DFT results

Sr6N3H2Cl in P-3m1 / r²SCAN / average electron effective mass 0.90 mₑ
BaSnO3/SrHfO3 on NdScO3(001) / a dielectric-dependent hybrid+SOC / hole barrier from BaSnO3 into SrHfO3 -0.174 eV / theoretical bandgap of BaSnO3 3.632 eV / theoretical bandgap of SrHfO3 6.321 eV
ordered Hf0.375Zr0.375Ti0.25N in Cm, Zr_Ti⁰ defect (site 2 of 2), supercell size: 48 atoms / r2SCAN+D3(BJ)-ATM / electronic density of states near the Fermi level (within about 0.4 eV) 0.346 states/eV per atom
Y2Ni3Al9 in C2/c / r²SCAN / avg. Bader vol. (Y) 15.5 Å^3 / avg. Bader vol. (Ni) 25.1 Å^3 / avg. Bader vol. (Al) 12.6 Å^3
K2Mg2PAs in P4mm / PET-OMAD-S (machine-learned potential) / formation energy per atom -0.7 eV atom⁻¹
Cr on c-BN(001) / r2SCAN with HSE06 band edges (remark: this method failed its lab check) / Schottky barrier height for electrons 3.23 eV / Schottky barrier height for holes 2.55 eV
Cr2SiO4 in Fddd / B3LYP / theoretical energy band gap 4.2 eV
Ti3Se5Te in P31m / r2SCAN+D3(BJ) / crystal density 5.381 g/cm3 / ⟨dNN⟩ 2.558 angstrom / unit-cell parameter a 6.188 angstrom / lattice constant c 6.197 angstrom / average distance between Se and its 3 nearest neighbours 2.548 angstrom
PdCu5 in Cmmm / r²SCAN / 11 component of the elastic stiffness tensor in Voigt notation 210 GPa / 12 component of the elastic stiffness tensor in Voigt notation 145 GPa / 13 component of the elastic stiffness tensor in Voigt notation 146 GPa / 22 component of the elastic stiffness tensor in Voigt notation 202 GPa / 23 component of the elastic stiffness tensor in Voigt notation 152 GPa / 33 component of the elastic stiffness tensor in Voigt notation 206 GPa
CuMnO3F in C2/m / r2SCAN+U / theoretical total gap width in the non-metallic spin channel 0.54 eV
CuCd2(PO4)2 in P-1, temperature: 300, grain: 50, mass of: Cd, mass: 65.4 / Boltzmann equation in r2SCAN+U, with Cd's mass set to 65.4 / mean relative phonon linewidth at 300 K (BTE, r2SCAN+U, one element's mass changed) 2.40 % / relative coherence contribution to the lattice thermal conductivity at 300 K (BTE, r2SCAN+U, mass of one element modified) 6.00 % / τ_4ph⁻¹/τ_tot⁻¹ of heat-carrying modes (300 K, BTE, r²SCAN+U, modified mass for one element) 15.0 % / mean free path Λ50 at which the normalised cumulative κ_lat reaches 0.5 (r²SCAN+U BTE, one element's mass modified, T = 300 K) 30.0 nm
FeCo2Pt3Ni2(110) surface in P4mm, d_slab = 7.6 Å / GGA-PBEsol / total magnetic moment per atom 1.1 μ_B/atom
TiCoAl2 in P4/mmm / r²SCAN / shear modulus G 91.4 GPa / Young's modulus E 221 GPa / Poisson's coefficient ν 0.21 / crystal density 4.84 g/cm3 / B 127 GPa / universal elastic anisotropy index 0.81
CdCl2 in P-3m1 / DFT-LDA / theoretical minimum direct energy gap 3.586 eV [experimental value: CdCl2 (R-3m): band gap = 6.4 eV (single crystal, near-normal-incidence reflectance)]
RbAgSe4 in P212121 / r2SCAN+rVV10 shifted to the HSE06 gap / theoretical absorption onset relative to the band gap 0.04 eV / threshold energy for direct absorption of 10 per micrometer 2.18 eV / 589 nm absorption coefficient due to k-conserving transitions 3.9 per μm / photovoltaic efficiency limit of a 0.5 μm film from direct optical transitions 22.6 %
Y6GaSb2 in P-62m / r2SCAN+rVV10 / average Bader charge of Y 1.21 e / average Bader charge of Ga -2.73 e / average Bader charge of Sb -2.26 e